Computed values

| Formula | Space group | Case | measured | Theory | Remark | Result |
|---|---|---|---|---|---|---|
| TaMn2FeC | P4/mmm, No. 123 | - | - | DFT (r2SCAN) | - | site moments (Ta) -0.17 μB; site moments (Mn) 1.09 μB; site moments (Fe) -1.73 μB; site moments (C) -0.05 μB |
| Pd8As2S | C2/m | - | - | DFT (r2SCAN) | - | interband ε2 (0.5 eV) 61; interband ε2 (0.75 eV) 46; interband ε2 (1 eV) 33; interband ε2 (1.25 eV) 30; interband ε2 (1.5 eV) 23; interband ε2 (2 eV) 15 |
| BaAuSbSe3 | P21/m, No. 11 | - | - | DFT (r2SCAN) | - | r2SCAN gap without the coupling 0.58 eV |
| ZrGe2 (010)/Ta2Te3 (20-1) stack | - | - | - | r²SCAN+rVV10 | - | work of separation 1.24 J/m²; shortest distance across 2.70 Å |
| rhombohedral Ba2BiSbO6 | - | +1% biaxial strain in the (0001) plane, other dimensions held | - | hybrid DFT (HSE06) | - | calculated band gap 2.88 eV |
| Ta4AuC2As | P-6m2, No. 187 | +1.6% biaxial strain in the (0001) plane | - | PET-MAD-S 1.6 (machine-learned potential) | - | volume 14.7 Å³/atom |
| RbLaMnWO6 | P21, No. 4 | - | - | r²SCAN+U | - | electron effective mass 2.40 m_e |
| cubic SrZrO3 (110)/SrMg2Sb2 (0001) stack | - | - | - | r²SCAN+rVV10 | - | work of separation 1.02 J/m²; shortest distance across 1.93 Å; interface dipole -0.615 eV |
| Ba3InGaGe2 | Imm2 | - | - | DFT (r2SCAN) | - | electrons per atom (filled shells, Ga 4s) 1.2; band centre from the Fermi level (filled shells, Ga 4s) -6.38 eV; electrons per atom (filled shells, Ga 4p) 2.6; band centre from the Fermi level (filled shells, Ga 4p) -2.51 eV; electrons per atom (filled shells, Ge 4s) 1.5; band centre from the Fermi level (filled shells, Ge 4s) -7.97 eV |
| Ba3EuPa2O9 | C2, No. 5 | - | - | DFT (r2SCAN) | - | nearest neighbours (Pa–O) 2.12 Å; nearest neighbours (Eu–O) 2.42 Å; nearest neighbours (Ba–O) 2.66 Å |
| Ti2Ni2AlBi | I-42d, No. 122 | bismuth vacancy defect | - | r²SCAN with HSE06 band edges | - | unpaired electrons (charge +1) 0.00; unpaired electrons (charge 0) 1 |
| CaCuO2 | P4/mmm | - | - | DFT (r2SCAN) | - | distance to the next valence band of its spin 0.94 eV |
| LiTb5Sn3 | P63/mcm | - | - | DFT (r2SCAN) | - | interband ε2 (0.5 eV) 29; interband ε2 (0.75 eV) 19; interband ε2 (1 eV) 19; interband ε2 (1.25 eV) 18; interband ε2 (1.5 eV) 19; interband ε2 (2 eV) 16 |
| VS | Pmmn, No. 59 | - | VS (P63/mmc): volume = 14.21 Å³/atom (diffraction) | DFT (r2SCAN) | - | volume 15.9 Å³/atom |
| ScCr(BO3)2 | R-3, No. 148 | - | - | r²SCAN+U | - | volume 9.3 Å³/atom |
| In2Al2NP3 | Pmm2, No. 25 | +3% uniaxial strain along [010] | - | rVV10 | without LO-TO splitting | highest zone-center phonon 599 cm-1 |
| non-crystalline Si34Ga20Te30Se16 | - | - | - | r²SCAN+rVV10 | a learned potential made the glass; this method failed its lab check; its conductivities tend to be low | Allen-Feldman thermal conductivity (100 K) 0.145 W/(m K); Allen-Feldman thermal conductivity (150 K) 0.157 W/(m K); Allen-Feldman thermal conductivity (200 K) 0.163 W/(m K); Allen-Feldman thermal conductivity (250 K) 0.165 W/(m K); Allen-Feldman thermal conductivity (400 K) 0.169 W/(m K); Allen-Feldman thermal conductivity (500 K) 0.170 W/(m K) |
| MnCr2S4 | C2/m, No. 12 | - | - | DFT (r2SCAN) | - | nearest neighbours (Cr–S) 2.38 Å; nearest neighbours (Mn–S) 2.51 Å |
| BaBiF5 | C2/c, No. 15 | - | - | DFT (r2SCAN) | - | gap slope with pressure 18.0 meV/GPa; calculated gap slope with log volume -1.26 eV; calculated least direct gap slope with log volume -1.25 eV; hydrostatic bulk modulus 69.7 GPa |
| Mg4Ni2Sn5 | P2/m, No. 10 | 119Sn nuclear gamma resonance (NGR) spectrum | - | DFT (r2SCAN) | - | mean isomer shift against CaSnO3 or SnO2 2.35 mm/s |
| C22H19NOSe | P1 | - | - | r²SCAN+rVV10 | - | electrons per atom (filled shells, C 2p) 2.8; band centre from the valence band top (filled shells, C 2p) -5.04 eV; electrons per atom (filled shells, H 1s) 0.7; band centre from the valence band top (filled shells, H 1s) -5.92 eV; electrons per atom (filled shells, O 2p) 4.6; band centre from the valence band top (filled shells, O 2p) -4.01 eV |
| Ag2ZrF6 | P21/c, No. 14 | - | - | hybrid DFT (HSE06) | - | calculated least direct gap 4.53 eV; calculated band gap with spin-orbit coupling 4.40 eV |
| TaNi3/ZnSe (110) Schottky junction | - | - | - | DFT (r2SCAN) | - | interface energy 1.41 J/m² |
| Na2Sb4O7 | C2/c, No. 15 | magnesium replacing sodium | - | r²SCAN with HSE06 band edges | - | transition level above valence band (+1/0) 2.86 eV; transition level below conduction band (+1/0) 1.18 eV |
| Cu5Te6 | C2/m, No. 12 | - | - | DFT (r2SCAN) | - | unscreened plasma energy of free electrons 4.67 eV; least unscreened plasma energy over polarisations 4.30 eV; lowest plasmon 16.83 eV; plasmonic quality −ε1/ε2 at 633 nm 2.3; sunlight absorbed by an opaque piece 27 %; daylight through a 10 nm film 57 % |
| ilmenite-type LiAsO3 | - | - | - | DFT (r2SCAN) | - | electron Frohlich coupling 1.96; electron polaron binding 168 meV; electron polaron mass 0.81 m_e; hole Frohlich coupling 6.30; mean longitudinal polar phonon 84 meV |
| BiHf7O16 (001) surface | P1, No. 1 | - | - | DFT (r2SCAN) | - | surface energy 1.22 J/m2 |
| Cd2SnSSe2 | P3m1, No. 156 | - | - | hybrid DFT (HSE06) | - | formation energy -0.51 eV/atom |
| AgScSnS3 | Cmcm, No. 63 | - | - | DFT (r2SCAN) | - | formation energy -1.08 eV/atom |
| SrAl2Ge2 | Pnma, No. 62 | - | - | DFT (r2SCAN) | - | absorption of a small sphere in water (400 to 700 nm) 6.0 μm²/μm³; absorption of a small sphere in water (700 to 1350 nm) 0.81 μm²/μm³ |
| LiPdPaTe3 | P21/m, No. 11 | - | - | r²SCAN+rVV10 | - | energy above hull 6 meV/atom; cohesive energy 4.32 eV/atom; density 7.82 g/cm³; formation energy with spin-orbit coupling -0.927 eV/atom |
| tetragonal CsAuCl3 perovskite | - | - | - | vdW-DF2 | - | calculated least direct gap 0.52 eV |